{"compound": "tetragonal Nb3InBi", "space_group": "P4/nmm", "method": "PET-MAD, harmonic, on a structure that the potential relaxed and DFT didn't", "minimum optical mode frequency at Γ from a machine-learning force field (MLFF, imaginary modes negative) [cm-1]": 29, "highest Γ-point phonon frequency without LO-TO splitting (machine-learning potential) [cm-1]": 224, "minimum phonon frequency over cell-doubling q-points with a machine-learned interatomic potential (negative values denote imaginary frequencies) [cm-1]": 9, "largest imaginary phonon frequency from a machine-learning potential (given as negative, 0 if none) [cm-1]": 0, "upper limit of the phonon spectrum predicted by an ML potential [cm-1]": 224, "first moment of the normalised phonon DOS from a machine-learned potential [cm-1]": 131}
{"compound": "rutile magnesium difluoride", "system": "F 1s core-level photoemission, reference: LiF, in space group 225", "method": "r2SCAN meta-GGA", "core-level shift (CLS) [eV]": 0.50, "core-level binding energy shift due to initial-state effects [eV]": 0.37, "relaxation contribution to the binding energy shift [eV]": 0.14}
{"compound": "CoPuO4(OH)2", "space_group": "P-1", "method": "r2SCAN+U shifted to the HSE06 gap", "principal refractive index at 589 nm (56° from a)": 2.23, "refractive index n for 589 nm light polarised at 10° to the c axis": 2.66, "refractive index for 589 nm light polarised at an angle of 32° to the b-axis": 2.69}
{"compound": "monoclinic NaTl2PuF6", "space_group": "C2/m", "method": "r2SCAN meta-GGA", "electron DOS effective mass [m_e]": 0.36, "effective conduction band density of states (300 K) [cm^-3]": 5.4e+18, "gap to the next-higher conduction band in the same spin channel [eV]": 0.50, "E_CBM(opposite spin) − E_CBM [eV]": 0.10, "hole effective mass mp* [m_e]": 23, "valence-band density-of-states effective mass [m_e]": 7.6}
{"compound": "monoclinic ErMoO4Cl", "space_group": "C2/m", "system": "hydrogen interstitial, in the growth environment that most promotes this defect", "method": "r2SCAN with HSE06 band edges", "defect formation energy of the +1 charge state for EF at the valence band edge [eV]": -1.11, "defect formation energy of the 0 charge state for EF at the valence band edge [eV]": 1.51, "defect formation energy of the -1 charge state for EF at the valence band edge [eV]": 4.89}
{"compound": "rhombohedral Ta2Nb2Mo3", "space_group": "R-3m", "method": "r2SCAN meta-GGA", "abs. cross section per particle volume (small sphere in water, 400–700 nm) [μm²/μm³]": 11, "abs. cross section per particle volume (small sphere in water, 700–1350 nm) [μm²/μm³]": 4.0}
{"compound": "Cr2PdAu6", "space_group": "C2/m", "method": "r2SCAN meta-GGA", "Au–Au nearest-neighbor distance [Å]": 2.78, "Cr–Au nearest-neighbor distance [Å]": 2.82, "Pd–Au nearest-neighbor distance [Å]": 2.82}
{"compound": "SnSeO", "space_group": "P31", "system": "-0.5% biaxial strain in the (0001) plane", "method": "r2SCAN meta-GGA", "direction-averaged hole mass mh (harmonic mean) [m_e]": 1.361, "total energy per atom referenced to zero strain [meV/atom]": 0.241, "mean in-plane stress σ∥ (positive = tensile) [GPa]": -0.175}
{"compound": "tetragonal CaMg4Pd2", "space_group": "P4_2/mnm", "method": "r2SCAN meta-GGA", "interband ε2 at 3 eV": 5.5, "interband ε2 at 5 eV": 2.9}
{"compound": "orthorhombic SrAl2Te2Se2", "space_group": "Cccm", "method": "r2SCAN+rVV10", "hole eff. mass (b direction) [m_e]": 0.33, "hole effective mass along a [m_e]": 1.0, "hole effective mass along [001] [m_e]": 1.9}
{"compound": "triclinic W2MoSe3STe2", "space_group": "P1", "system": "Cm ordering, 17% unlike pairs", "method": "evGW0@r2SCAN", "theoretical bandgap energy [eV]": 1.42}
{"compound": "tetragonal Sr3Ag2Fe2O5S2", "space_group": "I4/mmm", "method": "r2SCAN meta-GGA", "mh* (ab plane) [m_e]": 0.94}
{"compound": "SiGe (110) (F-43m)/ZnSiAs2 (110) (I-42d) junction", "method": "r2SCAN+rVV10", "work of separation per unit area [J m-2]": 2.36, "closest atomic contact across the interface [Å]": 2.36, "interfacial dipole [eV]": 0.348}
{"compound": "rhombohedral germanium triphosphide", "space_group": "R-3m", "method": "r2SCAN+rVV10", "298 K rms displacement ⟨u_c²⟩^(1/2) of germanium atoms [Å]": 0.097, "root mean square atomic displacement (Ge, ⊥ c, 298 K) [Å]": 0.085, "298 K rms displacement ⟨u_c²⟩^(1/2) of phosphorus atoms [Å]": 0.093, "root mean square atomic displacement (P, ⊥ c, 298 K) [Å]": 0.080}
{"compound": "Ca2Pt3CuAl4", "space_group": "P-4m2", "method": "r2SCAN meta-GGA", "average Ca Bader charge [e]": 1.44, "average Pt Bader charge [e]": -3.00, "average Cu Bader charge [e]": -0.93, "average Al Bader charge [e]": 1.76}
{"compound": "tetragonal Ti5GaAs2", "space_group": "I4/mcm", "method": "r2SCAN meta-GGA", "bulk elastic modulus [GPa]": 143}
{"compound": "rhombohedral Sc8C3OSe3", "space_group": "R-3m", "method": "r2SCAN meta-GGA", "G-modulus [GPa]": 80.5, "elastic modulus (E) [GPa]": 196, "negative ratio of transverse to axial strain": 0.22, "theoretical density [g/cc]": 4.33, "bulk modulus B [GPa]": 115, "elastic anisotropy index Aᵁ": 0.18}
{"compound": "tetragonal Rb2AgTeH", "space_group": "P4/mmm", "method": "DFT-LDA", "theoretical bandgap energy [eV]": 0.00}
{"compound": "tetragonal Ir2PdGa3", "space_group": "P4/mmm", "method": "PET-OMat-S (machine-learned potential)", "remark": "without LO-TO splitting", "maximum zone-center phonon frequency (no LO-TO splitting) [cm-1]": 239}
{"compound": "orthorhombic Y3RuPt2InSn2", "space_group": "Amm2", "method": "r2SCAN meta-GGA", "N_4d(EF) of Y in states/(eV·Y atom)": 0.73, "N_4d(EF) of Ru in states/(eV·Ru atom)": 1.32, "N_5d(EF) of Pt in states/(eV·Pt atom)": 0.17, "N_5s(EF) of In in states/(eV·In atom)": 0.022, "N_5p(EF) of In in states/(eV·In atom)": 0.73, "N_5s(EF) of Sn in states/(eV·Sn atom)": 0.022}
{"compound": "trigonal Mg2Pd3Ag", "space_group": "P-3m1", "method": "r2SCAN meta-GGA", "ρλ along the worst axis [×10⁻¹⁶ Ω m²]": 16.1}
{"compound": "monoclinic Cu6Sn5(5 1 0) surface", "system": "CuSn3 termination above 2 Sn", "method": "r2SCAN meta-GGA", "direction-averaged surface stress (tensile positive) [N/m]": 1.8}
{"compound": "MnPS3", "space_group": "C2/m", "method": "HSE06 hybrid DFT", "site-resolved spin magnetic moment of Mn [μ_B]": 4.46, "lab value": "ordered moment 4.43 μB (for Mn, by neutron diffraction)"}
{"compound": "tetragonal Y2ZrPt9", "space_group": "P4/mmm", "method": "r2SCAN meta-GGA", "density of states at the Fermi energy including spin-orbit interaction [per eV per atom]": 0.60, "atomisation energy per atom including spin-orbit effects [eV atom⁻¹]": 6.05}